We ran DFT-r2SCAN on trigonal AgPtSbO6 (No. 163) and found that its density of states at the Fermi energy including spin-orbit interaction is 0.34 per eV per atom.
We ran r2SCAN+rVV10 on FrEuPS4 (P21/m) and found that its Js is 0.42 T.
We ran HLE17 on monoclinic ordered Ba1.5Sr0.5ZnAsSb (No. 6) and found that its directionally averaged hole effective mass (harmonic mean) is 0.258 m₀.
We ran r2SCAN+rVV10 shifted to the HSE06 gap on orthorhombic Au(O2)F (No. 20) and found that its long-wavelength index of refraction is 2.62, its optical permittivity ε_opt is 6.88, its optical constant n at 589 nm is 3.36, its optical anisotropy Δn in the long-wavelength limit is 0.749, its birefringence (λ = 589 nm) is 0.895 and its direct absorption edge (α = 1 μm⁻¹) is 2.26 eV.
We ran DFT-r2SCAN on orthorhombic HoRhSi (No. 62) (remark: metallic, and in good metals electrons carry most of the heat) and found that its ratio of bulk to shear moduli (K/G) is 2.02, its longitudinal speed of sound is 4.96 km s⁻¹, its shear-wave speed cs is 2.71 km s⁻¹, its mean acoustic wave velocity is 3.02 km s⁻¹, its TD is 346 K and its κ_min is 0.85 W/(m K).
When tetragonal NbRu5PtAl5 (No. 119) is calculated with DFT-r2SCAN, the N(E) within ~0.4 eV of EF is 0.375 states/eV per atom, the Voigt–Reuss–Hill shear modulus is 124.8 GPa, the polycrystalline Young's modulus (Hill) is 316.7 GPa, the C11 is 392.2 GPa, the C12 is 143.3 GPa and the C13 is 147.1 GPa.
We ran DFT-r2SCAN on cubic Ba3CaNi (No. 221) and found that its ε2^inter(0.5 eV) is 33, its ε2^inter(0.75 eV) is 37, its ε2^inter(1 eV) is 27, its ε2^inter(1.25 eV) is 23, its ε2^inter(1.5 eV) is 14 and its ε2^inter(2 eV) is 9.8.
We ran DFT (LDA) on CsRbHgGeSe4 (I-4) and found that its ΔEf is -0.69 eV atom⁻¹.
When SrAg3Bi2 (C2/m) is calculated with r2SCAN+rVV10, the DOS at EF is 0.26 per eV per atom.
When trigonal HfSi2C3 (No. 156) is calculated with MACE-MPA-0 (machine-learned potential), the softest optical mode frequency at q = 0 (negative if unstable) is 53.24 cm⁻¹.
When rhombohedral Ca4Ag2Zn (No. 166) is calculated with DFT-r2SCAN, the volume is 28.1 A^3/atom.
When La3Sb5O12 (I-43m) is calculated with DFT-HSE06, the calculated bandgap is 4.31 eV.
We ran r2SCAN+rVV10 on AgSbTe (C2/m) and found that its Drude plasma energy ħΩ_p is 2.13 eV, its root mean square (RMS) electron velocity on the Fermi surface is 4.79 ×10⁵ m/s, its ρλ is 62.7 ×10⁻¹⁶ Ω m², its minimum unscreened plasma frequency is 1.37 eV, its max. plasma freq. is 3.00 eV and its ρλ along the most favorable axis is 42.3 ×10⁻¹⁶ Ω m².
We ran DFT-PBEsol on rhombohedral Ta2AlC (No. 160) and found that its N(E) within ~0.2 eV of EF is 0.335 states/eV per atom, its average band velocity magnitude at EF is 5.636 10⁵ m/s, its Voigt–Reuss–Hill shear modulus is 130.5 GPa, its polycrystalline Young's modulus (Hill) is 323.4 GPa, its C11 is 372.0 GPa and its C12 is 121.5 GPa. As measured, Ta2AlC (211 MAX phase, P63/mmc) has a Young's modulus of 292 GPa. As measured, Ta2AlC (P63/mmc) has a shear modulus of 121 GPa (polycrystal, experiment).
We ran DFT-r2SCAN on the (110) surface of MgScSe2 (P4/mmm) and found that its electron work function is 2.69 eV.
When monoclinic Fe3Ni2Cu3 (No. 10) is calculated with PBEsol+DMFT at 600 K with a fixed double counting, paramagnetic, the energy gap from paramagnetic DMFT is 0.0 eV, the largest instantaneous local magnetic moment along one axis from DMFT is 2.58 μB and the largest persistent on-site moment along one axis in the paramagnetic DMFT solution is 2.25 μB.
When Ca3Ni7Ga2 (R-3m) is calculated with DFT-r2SCAN, the ε2^inter(3 eV) is 8.2 and the ε2^inter(5 eV) is 5.2.
We ran r2SCAN+rVV10 on monoclinic LiBaBiSe3 (No. 11) and found that its barium 5p occupation number per atom is 6.0, its Ba 5p-band center vs. VBM (occupied states) is -12.49 eV, its bismuth 6s occupation number per atom is 2.0, its Bi 6s-band center vs. VBM (occupied states) is -9.81 eV, its bismuth 6p occupation number per atom is 2.3 and its selenium 4p occupation number per atom is 5.0.
We ran r2SCAN+rVV10 on triclinic C4H10BClN2O (No. 2) and found that its average Bader volume of C is 9.1 Å^3, its average Bader volume of H is 6.6 Å^3, its average Bader volume of B is 2.6 Å^3, its average Bader volume of O is 13.7 Å^3, its average Bader volume of N is 15.2 Å^3 and its average Bader volume of Cl is 28.0 Å^3.
When hcp Y (No. 194) is calculated with MS2, the bulk elastic modulus is 42 GPa. When it is measured, the bulk modulus is 41.3 GPa (275 K).
When rhombohedral InGa6P7 (No. 160) is calculated with PET-OMAD-S (machine-learned potential), the bulk elastic modulus is 76 GPa.
When Pnma Tl2BeF4(001) on Amm2 BaTiO3(010) is calculated with r2SCAN+rVV10 with HSE06 band edges, the valence band offset ΔEv (positive if lower in BaTiO3) is -0.47 eV and the conduction band offset ΔEc (positive if lower in BaTiO3) is 1.08 eV.
We ran DFT-r2SCAN on tetragonal Nb5Si2S4 (No. 140) and found that its bulk elastic modulus is 48 GPa.
When 2H-GaAs (biaxially strained by +1.5% in the (11-20) plane) is calculated with DFT-PBEsol, the strain energy is 4.706 meV atom⁻¹ and the mean in-plane normal stress in the tension-positive convention is 2.178 GPa.